Calculated properties

U4BaO10 [I4/mmm] by r2SCAN+U → unscreened Drude plasma energy 0.96 eV, lowest plasmon energy 14.77 eV, absorptance averaged over the solar spectrum in the opaque limit 84 %, daylight transmittance of a 10 nm film 87 %, average interband contribution to Im(ε) in the 800–2500 nm range 2.0
AuRbCs4O2Te [P4/mmm], lattice fixed to that of Cs4RbAuO2Se by r2SCAN → VRH shear modulus G 9.20 GPa, Young's modulus (Voigt–Reuss–Hill average) 24.52 GPa, C11 42.51 GPa, C12 10.75 GPa, C13 15.11 GPa
SiO2–MgO–Y2O3–B2O3 glass (60.2 mol% SiO2, 26.1 mol% MgO, 10.8 mol% Y2O3, 2.8 mol% B2O3) by r2SCAN+rVV10 (remark: a learned potential made the glass) → gravimetric density 3.195 g cm⁻³, elastic modulus (E) 90.366 GPa, average cation CN 4.606, mean nearest-neighbour bond distance 1.899 Å, energy of formation from the elements -3.126 eV/atom
beta-Mn-type Al2Mo3C by r2SCAN → abs(C_Q) for Al 2.81 MHz, highest Al NQR frequency 0.842 MHz, EFG V_zz (C) -0.86 ×10²¹ V/m², C-site field-gradient asymmetry parameter 0.00
(0001) GaCr2N surface [P63/mmc], outermost layer Ga, subsurface Cr by r2SCAN → E_vac − E_F 4.58 eV
Ni6GeB2 [Immm] by r2SCAN → nickel 3d density of states at the Fermi energy per eV per nickel atom 0.60, germanium 4s density of states at the Fermi energy per eV per germanium atom 0.032, germanium 4p density of states at the Fermi energy per eV per germanium atom 0.32, boron 2p density of states at the Fermi energy per eV per boron atom 0.28
Mn5As [Cmmm] by r2SCAN → σ_abs/V for a small spherical nanoparticle in water at λ = 400–700 nm 14 μm²/μm³, σ_abs/V for a small spherical nanoparticle in water at λ = 700–1350 nm 5.5 μm²/μm³
Cu2Al2TeSe3 [C2], Se vacancy, site 4c at 0.25 0.26 0.75 by DD-RSH-CAM (remark: further charges may be stable) → (0/2+) thermodynamic transition level above the valence band edge 0.75 eV, (0/2+) thermodynamic transition level below the conduction band edge 1.95 eV, (1−/0) thermodynamic transition level above the valence band edge 1.66 eV, (1−/0) thermodynamic transition level below the conduction band edge 1.04 eV, (2−/1−) thermodynamic transition level above the valence band edge 2.22 eV, (2−/1−) thermodynamic transition level below the conduction band edge 0.48 eV
SrGa2O4 [P21/c] by r2SCAN+D3 → ε_inf 3.18
MnCrTi(PO4)3 [R3c] by r2SCAN+U → F_vib including zero-point energy at 50 K 92 meV per atom, F_vib including zero-point energy at 100 K 91 meV per atom, F_vib including zero-point energy at 200 K 84 meV per atom, F_vib including zero-point energy at 298 K 71 meV per atom, F_vib including zero-point energy at 600 K -1 meV per atom, F_vib including zero-point energy at 1000 K -147 meV per atom
CsC10 [Im-3], evaluated at temperature T = 600 K by r2SCAN → median mean free path of heat carriers 11 nm, median group speed of heat-conducting phonon modes 1.4 km s⁻¹, median lifetime of heat-carrying phonons 9.2 ps
Ga2Sr3Sb4 [C2/c], evaluated at temperature T = 300 K by r2SCAN+rVV10 → frequency ω at which the normalized cumulative κ_L of 100 nm grains reaches 50% 39 cm-1, frequency ω at which the normalized cumulative κ_L of 100 nm grains reaches 90% 103 cm-1
SnNi4Sr2As3 [P-4m2] by r2SCAN → D(E_F) 0.58 per eV per atom
Ga2La [P6/mmm], (11-20) biaxial strain, ε = -3.6% by PBEsol → DOS near E_F (about ±0.2 eV) 0.635 states/eV per atom, average band velocity magnitude at E_F 4.261 10⁵ m/s, strain energy 31.73 meV per atom, direction-averaged in-plane stress σ_ip (positive for tension) -6.275 GPa
KBr2Cl6 [C2/c] by r2SCAN+rVV10 → ΔH_f -0.58 eV/atom
Cu2FrCl3 [Cmcm] by HSE06 → theoretical E_g (direct) 3.28 eV, theoretical E_g^SOC 3.26 eV, theoretical direct band gap with SOC 3.26 eV
BaK2P2O7 [R32] by HSE06 → theoretical band gap 6.24 eV
MgGeO3 [R32] by evGW@r2SCAN → theoretical direct gap E_g,dir 6.527 eV [observed: MgGeO3 (Pbca): optical gap 5.68 eV (polycrystal, 295 K, diffuse reflectance)]
IrCaF6 [C2/m] by r2SCAN → Néel transition temperature 1.7 K, magnetic ordering temperature in the mean-field approximation 4.9 K, Weiss temperature θ_W -4.3 K
Ag2MgSrGe [Imm2] by r2SCAN → σ_abs/V for a small spherical nanoparticle in water at λ = 400–700 nm 19 μm²/μm³, σ_abs/V for a small spherical nanoparticle in water at λ = 700–1350 nm 6.4 μm²/μm³
Zr2NaF8 [C2/m] by r2SCAN → EFG V_zz (Na) 0.35 ×10²¹ V/m², Na-site field-gradient asymmetry parameter 0.87, abs(C_Q) for Na 0.874 MHz, highest Na NQR frequency 0.490 MHz, EFG V_zz (Zr) 1.94 ×10²¹ V/m², Zr-site field-gradient asymmetry parameter 0.80
CdLaRbS3 [Cmcm] by r2SCAN+rVV10 → barycentre of the filled part of the Cd 4d band referenced to the valence band edge E_v -7.59 eV, per-atom electron population of the occupied S(3p) states 5.0, barycentre of the filled part of the S 3p band referenced to the valence band edge E_v -1.25 eV
Rh6NbSc [P-6m2] by r2SCAN → average Sc Bader charge 1.61 e, average Nb Bader charge 1.47 e, average Rh Bader charge -0.51 e
VSbO4 [C2/c], carriers: holes by HSE06 with spin-orbit coupling where it matters, at 300 K → valence-band DOS effective mass m_d* from HSE06 3.69 m_e
PbSe [I4/mmm] by r2SCAN shifted to the HSE06 gap + spin-orbit coupling → theoretical absorption onset relative to the band gap 0.30 eV, energy at which direct absorption first reaches 10 per micrometre 1.37 eV, 589 nm absorption coefficient due to k-conserving transitions 33 per μm, η_max of an ideal 0.5 μm thick solar cell (direct transitions only) 21.6 %
ordered GeTe0.5Se0.5 [R3m], conduction-band electrons by HSE06 + spin-orbit coupling → Seebeck coefficient at 300 K and a carrier concentration of 1e+18 cm⁻³ -461 μV K⁻¹, Seebeck coefficient at 300 K and a carrier concentration of 1e+19 cm⁻³ -271 μV K⁻¹, Seebeck coefficient at 300 K and a carrier concentration of 1e+20 cm⁻³ -109 μV K⁻¹, Seebeck coefficient at 300 K and a carrier concentration of 1e+21 cm⁻³ -28 μV K⁻¹
CoSb2-type IrN2, under uniaxial strain of +2.4% in the [010] direction by SevenNet-l3i5 (machine-learned potential) → wavenumber of the lowest-lying optical phonon at the Brillouin zone centre (negative if imaginary) 117.8 cm-1
Sr2Au4Ga3Al [P-4m2] by r2SCAN → N(E_F) including spin-orbit coupling 0.41 per eV per atom
CdNaKO2 [C2/c] by HSE06 → theoretical E_g (direct) 2.53 eV, theoretical E_g^SOC 2.53 eV
CuPtY [Cmcm] by r2SCAN → EFG V_zz (Y) 4.80 ×10²¹ V/m², Y-site field-gradient asymmetry parameter 0.52, EFG V_zz (Cu) 5.48 ×10²¹ V/m², Cu-site field-gradient asymmetry parameter 0.30, abs(C_Q) for Cu 29.2 MHz, highest Cu NQR frequency 14.8 MHz
PtSe [P42/mmc], electrons by HSE06 + spin-orbit coupling → (S²σ/τ)_max at T = 300 K 8.4 ×10¹⁰ W/(m K² s), (S²σ/τ)_max at T = 600 K 30 ×10¹⁰ W/(m K² s), (S²σ/τ)_max at T = 900 K 58 ×10¹⁰ W/(m K² s)
Ni3Si4O12 [P-1] by r2SCAN+U+rVV10 → volumetric mass density 3.72 g cm⁻³, E_hull (compound itself excluded from the hull) 31 meV per atom